[r2SCAN meta-GGA] YHfCo2Zn (space group Imm2): mean Y Bader volume = 14.6 Å^3, mean Hf Bader volume = 16.5 Å^3, mean Co Bader volume = 17.9 Å^3, mean Zn Bader volume = 16.9 Å^3
[r2SCAN meta-GGA] IrP2O7 (space group P-1): elastic constant C44 = 76.0 GPa, elastic constant C55 = 68.2 GPa, elastic constant C66 = 34.0 GPa, elastic constant C14 = 7.4 GPa, elastic constant C15 = 17.6 GPa, elastic constant C16 = -22.3 GPa
[HSE06 hybrid DFT] trigonal ordered Ga0.5Al0.5Se0.5S0.5 (space group P3m1): calculated bandgap energy = 2.09 eV
[r2SCAN meta-GGA] Co3Mn on amorphous HfO2 (remark: a learned potential made the glass): work function of the separated electrode = 4.220 eV, unrelaxed work of separation = 2.094 J/m^2
[r2SCAN meta-GGA] hexagonal YGa3 (space group P63/mmc): imaginary part of the dielectric constant due to interband transitions at 0.5 eV = 62, imaginary part of the dielectric constant due to interband transitions at 0.75 eV = 32, imaginary part of the dielectric constant due to interband transitions at 1 eV = 35, imaginary part of the dielectric constant due to interband transitions at 1.25 eV = 42, imaginary part of the dielectric constant due to interband transitions at 1.5 eV = 46, imaginary part of the dielectric constant due to interband transitions at 2 eV = 39
[a calculation of effective masses (r2SCAN on HSE06's structure, without spin-orbit coupling)] wurtzite InP: abs(Ec↑ − Ec↓) = 0.00 eV, interband spacing to the next-higher band at the electron band edge = 0.41 eV, closest approach in energy of the top valence band to the next lower band around the VBM = 0.00 eV, smallest principal effective mass of holes = 0.65 m_e, hole effective mass in the heaviest direction = 0.98 m_e, energy separation between the VBM and the opposite-spin valence band edge = 0.00 eV [lab value: InP (P63mc): hole mass = 0.25 m_e (nanostructure, in the basal plane, magneto-photoluminescence up to 29 T)]
[r2SCAN meta-GGA] monoclinic In2O3 (space group C2/m) (remark: elastically unstable): elastic constant C44 = 53.9 GPa, elastic constant C55 = 37.2 GPa, elastic constant C66 = -8.3 GPa, elastic constant C15 = 11.2 GPa, elastic constant C25 = -7.0 GPa, elastic constant C35 = -20.3 GPa
[DFT (PBEsol)] Cu2ZnSiS4 (space group Pmn21), +1.5% uniaxial strain along [001], other dimensions held: median optical transition energy E_med = 5.344 eV, strain energy per atom = 1.992 meV per atom, uniaxial tensile stress (negative in compression) = 2.577 GPa
[r2SCAN meta-GGA] orthorhombic La2CuGa3 (space group Pmm2): PDOS(EF) of lanthanum 5d orbitals per eV per atom of La = 1.13, PDOS(EF) of lanthanum 4f orbitals per eV per atom of La = 0.089, PDOS(EF) of copper 3d orbitals per eV per atom of Cu = 0.17, PDOS(EF) of gallium 4s orbitals per eV per atom of Ga = 0.017, PDOS(EF) of gallium 4p orbitals per eV per atom of Ga = 0.64
[WC] rhombohedral Mg2ScWO6 (space group R3), R3 ordering, 100% unlike pairs: calculated bandgap energy = 0.00 eV
[r2SCAN meta-GGA] tetragonal ordered Ga0.75Al0.25P (space group I-42m), P 2p, reference: CoP, in space group 62: binding energy EB (E_VBM = 0) = 127.75 eV, core-level shift = -1.75 eV, initial-state contribution to the core-level shift = -2.31 eV, screening contribution to ΔEB = 0.56 eV
[r2SCAN shifted to the HSE06 gap] monoclinic Cs3Sr(AsO4)2 (space group C2/m): calculated absorption threshold measured from the band-gap energy = 0.03 eV, photon energy hν at the 10 per micron onset of direct absorption = 2.20 eV, direct-transition absorption coefficient α(589 nm) = 0.00 per μm, photovoltaic efficiency limit of a 0.5 μm film from direct optical transitions = 16.2 %